DFT results

PBEsol predicts that NaGaAsH (P63mc) has an elastic modulus C33 of 38.92 GPa, an elastic modulus C44 of 19.12 GPa, a Voigt-Reuss-Hill Poisson ratio ν_VRH of 0.223, a polycrystalline longitudinal sound velocity of 4.274 km s⁻¹, an aggregate shear-wave velocity VS of 2.551 km s⁻¹ and a ΘD (elastic) of 318.3 K.
HISS gives Zr2Ti2GeSi (P4mm) an elastic modulus C33 of 299.6 GPa, an elastic modulus C44 of 96.30 GPa, a Voigt-Reuss-Hill Poisson ratio ν_VRH of 0.292, a polycrystalline longitudinal sound velocity of 6.322 km s⁻¹, an aggregate shear-wave velocity VS of 3.426 km s⁻¹ and a ΘD (elastic) of 436.9 K.
r2SCANh predicts that AlB2-type ScB2 (No. 191) has an elastic modulus C33 of 410 GPa, an elastic modulus C44 of 193 GPa and an elastic modulus C66 of 239 GPa.
r2SCANh predicts that zinc-blende HgSe (F-43m) has an elastic modulus C33 of 62.5 GPa, an elastic modulus C44 of 22.2 GPa and an elastic modulus C66 of 22.2 GPa. When it is measured, the C44 is 22.7 GPa (ultrasonic wave velocities).
r2SCANh gives alpha-Bi an elastic modulus C33 of 25.0 GPa, an elastic modulus C44 of 13.0 GPa and an elastic modulus C66 of 24.4 GPa. In experiments on it, the C33 is 38.1 GPa (301 K), the C44 is 11.3 GPa (single crystal, 293 K, ultrasonic) and the C66 is 17.65 GPa (trigonal, single crystal).
LDA predicts that hexagonal In1 Sc1 Te2 (No. 194) has an elastic modulus C33 of 83.11 GPa, an elastic modulus C44 of 31.98 GPa, a Voigt-Reuss-Hill Poisson ratio ν_VRH of 0.237, a polycrystalline longitudinal sound velocity of 3.550 km s⁻¹, an aggregate shear-wave velocity VS of 2.084 km s⁻¹ and a ΘD (elastic) of 225.6 K.
LDA gives trigonal Cd1 Cs1 I6 Sc1 (No. 149) an elastic modulus C33 of 12.42 GPa, an elastic modulus C44 of 5.62 GPa, a Voigt-Reuss-Hill Poisson ratio ν_VRH of 0.364, a polycrystalline longitudinal sound velocity of 2.097 km s⁻¹, an aggregate shear-wave velocity VS of 0.970 km s⁻¹ and a ΘD (elastic) of 91.69 K.